r2SCAN meta-GGA predicts that calcium rhodium germanide (CaRh6Ge4) (space group P-6m2, hexagonal) has a plasma frequency of 3.15 eV, an rms band velocity at the Fermi level of 3.89 ×10⁵ m/s, a resistivity–mean free path product (ρλ) of 21.3 ×10⁻¹⁶ Ω m², a plasma frequency along the direction where it is lowest of 2.98 eV, a maximum plasma frequency of 3.45 eV and a product of resistivity and electron mean free path along the most favourable axis of 18.2 ×10⁻¹⁶ Ω m².
r2SCAN meta-GGA gives NiRh4Ga5 intermetallic (space group P4/mmm, tetragonal) a color coordinate L* of 74, a CIELAB a* of -1, a b* value of 0.00 and a metric chroma C*ab of 1.
r2SCAN meta-GGA predicts that gold germanide (AuGe2) (space group C2/c, monoclinic) has a volume per atom of 22.4 A^3/atom.
r²SCAN+rVV10 gives 1L-BiOI/1L-GaGeTe an E_bind of 11.8 meV/Å^2 and a vertical distance between the layers of 3.83 angstrom.
r2SCAN meta-GGA gives lanthanum iridium palladium germanide (LaIrPdGe2) (space group P4/nmm, tetragonal) an elastic constant C11 of 199 GPa, an elastic constant C12 of 81.9 GPa, an elastic constant C13 of 125 GPa, an elastic constant C33 of 181 GPa, an elastic constant C44 of 49.5 GPa and an elastic constant C66 of 15.8 GPa.
r²SCAN with spin–orbit coupling predicts that positive charge carriers (holes) in BaSrGaGeN (space group P21/m, monoclinic) (remark: The undoped crystal's own electrons and holes change the coefficient by 10 μV/K or more up to 10¹⁹ per cm³ at 300 K, up to 10²⁰ at 600 K and up to 10²⁰ at 900 K, and the second set's often at heavier doping and lower temperature too. Those values hang on the gap, and on giving electrons and holes the same relaxation time. r2SCAN usually makes a gap too narrow. HSE06 gives these bands a gap of 0.37 eV) has a maximum PF/τ at 300 K of 13 ×10¹⁰ W/(m K² s), a maximum PF/τ at 600 K of 26 ×10¹⁰ W/(m K² s) and a maximum PF/τ at 900 K of 33 ×10¹⁰ W/(m K² s).
In experiments on Cd0.25Zn0.75S (alloy, P63mc), the band gap is 3.2 eV (film, optical absorption). HSE06 hybrid DFT predicts that ordered Cd0.25Zn0.75S (space group P-43m, cubic) has a computed min. direct gap of 2.88 eV, a computed band gap with SOC of 2.85 eV, a theoretical density of 4.27 g/cm^3 and an energy above the convex hull of competing phases of 16 meV/atom.
r2SCAN meta-GGA predicts that La3Sb2Te (space group P-3m1, trigonal) has a formation energy per atom of -1.67 eV per atom.
r²SCAN with HSE06 band edges predicts that an O self-interstitial (O_i) in barium gallium oxide (Ba2Ga6O11) (space group Pnnm, orthorhombic) (remark: further charges may be stable) has a charge-state transition level (2−/0) referenced to the VBM of 2.61 eV and a charge-state transition level (2−/0) under the CBM of 1.93 eV.
DFT (PBEsol) predicts that Hf3NbNi2 (space group Fmm2) has a formation energy per atom of -0.32 eV per atom.
r2SCAN meta-GGA gives PbO2 (lead dioxide) (space group Pm, monoclinic) (remark: the magnetic order is undecided) a maximum local magnetic moment of 0.12 μ_B, a saturation magnetic polarisation Js of 0.00 T and an absolute DOS spin polarization at EF of 81 %.
r2SCAN meta-GGA predicts that antiperovskite Mn3SnN (space group Pm-3m, cubic) has a manganese electric field gradient (Vzz) of -6.50 ×10²¹ V/m², an EFG asymmetry parameter η at the Mn site of 0.28, an unsigned quadrupole coupling constant (QCC) of Mn of 51.9 MHz, a highest Mn NQR frequency of 15.3 MHz, a tin electric field gradient (Vzz) of 4.63 ×10²¹ V/m² and an EFG asymmetry parameter η at the Sn site of 0.00.
r²SCAN+rVV10 gives amorphous In13Sb55Se32 (at.%) (remark: a learned potential made the glass) a harmonic phonon specific heat at 100 K of 0.187 kJ/(kg K), a harmonic phonon specific heat at 150 K of 0.209 kJ/(kg K), a harmonic phonon specific heat at 200 K of 0.219 kJ/(kg K), a harmonic phonon specific heat at 250 K of 0.224 kJ/(kg K), a harmonic phonon specific heat at 300 K of 0.226 kJ/(kg K) and a harmonic phonon specific heat at 400 K of 0.229 kJ/(kg K).
r²SCAN+rVV10 predicts that an Ag(001) coating on Si-ended W5Si3(110) has a work of separation (WoS) of 2.02 J m⁻², a Wad (capped at 2γ_metal) of 2.02 J m⁻², a θc of 56 degrees and an interface distance d_int of 1.89 angstrom.
r²SCAN with spin–orbit coupling gives n-type conduction in barium hafnium fluoride (Ba3HfF10) (space group Cmcm, orthorhombic) (remark: The electrons are so heavy that they may hop rather than move in bands, which the calculation assumes) a maximum PF/τ at 300 K of 4.2 ×10¹⁰ W/(m K² s), a maximum PF/τ at 600 K of 4.0 ×10¹⁰ W/(m K² s) and a maximum PF/τ at 900 K of 3.2 ×10¹⁰ W/(m K² s).
r2SCAN meta-GGA predicts that MgCm2IrO6 (space group P21/c, monoclinic) has a N(EF) of 0.15 per eV per atom.
r2SCAN meta-GGA predicts that TiVCr2N4 (space group Pmmm) (at 2 GPa) has a reflectance at 589 nm of 39.96 %, a n at 589 nm of 2.131, an imaginary part of the refractive index at 589 nm of 2.096, a n at 193 nm of 2.196 and an imaginary part of the refractive index at 193 nm of 1.779.
r2SCAN meta-GGA predicts that Li3NiCoMnO6 (space group C2, monoclinic) (remark: the highest polar mode's) has a Γ-point TO mode frequency of 609 1/cm.
HSE06+D3 gives AuAlClBr3 (space group P1) a volume per atom of 33.9 A^3/atom.
HSE06 with spin–orbit coupling gives positive charge carriers (holes) in calcium tin telluride (CaSn5Te6) (space group C2/m, monoclinic) a maximum PF/τ at 300 K of 13 ×10¹⁰ W/(m K² s), a maximum PF/τ at 600 K of 41 ×10¹⁰ W/(m K² s) and a maximum PF/τ at 900 K of 66 ×10¹⁰ W/(m K² s).
r²SCAN+rVV10 predicts that the ZnGeP2(110)/Ga2AsP(100) [zincblende (110)] interface has a work of separation (WoS) of 1.99 J m⁻², a shortest interfacial contact distance of 2.34 angstrom and an interface dipole of 0.15 eV.
r²SCAN+rVV10 gives Bi4GeTe6S (space group P-3m1, trigonal) a germanium electric field gradient (Vzz) of 0.62 ×10²¹ V/m², an EFG asymmetry parameter η at the Ge site of 0.00, an unsigned quadrupole coupling constant (QCC) of Ge of 2.93 MHz, a highest Ge NQR frequency of 0.488 MHz, a sulfur electric field gradient (Vzz) of -0.34 ×10²¹ V/m² and an EFG asymmetry parameter η at the S site of 0.00.
r²SCAN+rVV10 gives the (100) surface of C2H5AgN2O5 (glycine silver nitrate) (space group P21/c, monoclinic) (H (out of CH2) termination above H, H, C, N, O, CH (out of CH2) and H) an outward displacement of the outermost H atoms relative to the slab centre of -0.01 angstrom.
r²SCAN+U gives SrCoO2F (space group Pna21) a formation energy per atom of -2.44 eV per atom.
HSE06 hybrid DFT predicts that magnesium yttrium nitride (Mg2Y6N) (space group Fm-3m, cubic) ((001) in-plane biaxial strain of -0.8%) has a density of states N(E) averaged over approximately EF ± 0.2 eV of 0.539 states/eV per atom, a strain energy of 1.077 meV/atom and an average in-plane stress (tensile positive) of -0.821 GPa.
r2SCAN meta-GGA predicts that yttrium molybdenum rhenium selenide (YMo5ReSe8) (space group P1, triclinic) has a formation energy per atom of -0.83 eV per atom.
r2SCAN meta-GGA predicts that tantalum niobium boride (Ta2Nb3B6) (space group Cmmm, orthorhombic) has a width of the hyperbolic frequency range of 0.00 eV and a mean imaginary part of the interband dielectric function from 800 to 2500 nm of 37.
r²SCAN+D3(BJ)-ATM predicts that CsClF6 (space group R-3, rhombohedral) ((0001) in-plane biaxial strain of -0.8%) has a min. optical phonon freq. at Γ (imag. as negative) of 73.34 1/cm, a one-third of the trace of the high-frequency dielectric tensor of 2.479, a mean long-wavelength refractive index of 1.575 and an extraordinary minus ordinary refractive index of 0.012.
r2SCAN meta-GGA gives MgCu5 intermetallic (space group Cmmm, orthorhombic) an interband part of Im ε(ω) at a photon energy of 3 eV of 7.6 and an interband part of Im ε(ω) at a photon energy of 5 eV of 5.7.
r²SCAN+rVV10 with HSE06 band edges gives a vacant S site (VS) in ordered Bi2Se1.5S1.5 (space group Pmc21, orthorhombic) (2b lattice site, (x, y, z) = (0.5, 0.45, 0.27), growth limit where this defect forms most easily) (remark: further charges may be stable) a formation energy E_f of the defect with charge +2 for a Fermi level at the top of the valence band of -1.55 eV and a formation energy E_f of the defect with charge 0 for a Fermi level at the top of the valence band of 1.11 eV.
DFT (PBEsol) predicts that magnesium cobalt copper boride (MgCoCu2B) (space group P4/mmm, tetragonal) has a volume per atom of 11.7 A^3/atom.
r2SCAN meta-GGA gives Rb3VO(CO3)(O2)2 (space group Cm, monoclinic) a main Raman peak position of 492 1/cm, an area % of the strongest Raman peak of 15, a scattering efficiency of the strongest Raman line of 47 ×10⁻⁹ per cm per sr, a summed Raman efficiency ΣS_i (all peaks) of 320 ×10⁻⁹ per cm per sr and an average high-frequency dielectric constant ε∞ of 2.55.